DFT results

Al₃Fe₄ in I4/mmm / EAM (force field) (remark: doubtful: it relaxed to a cell whose proportions differ from the given one's by over 8%) / mean atomic volume 13 Å³/atom
cubic Y₃KF₁₀, point defect O_{F}, 32f site at (0.39, 0.39, 0.39), most favorable growth conditions for the defect / r2SCAN with HSE06 band edges / defect formation energy at the valence band maximum (q = +3) -1.41 eV / defect formation energy at the valence band maximum (q = +2) -1.07 eV / defect formation energy at the valence band maximum (q = +1) 0.33 eV / defect formation energy at the valence band maximum (q = 0) 1.93 eV / defect formation energy at the valence band maximum (q = -1) 5.44 eV
Fe₃Mn₁₃O₃₂ in C2/m / r2SCAN+U / magnetic moment per atom 0.9 Bohr magnetons per atom
L12 Fe₃Ge, under biaxial strain of +0.8% in the (001) plane / DFT (PBEsol) / mean atomic volume 12 Å³/atom; vs experiment: unstrained Fe3Ge (P63/mmc): volume = 12.21 Å³/atom (diffraction)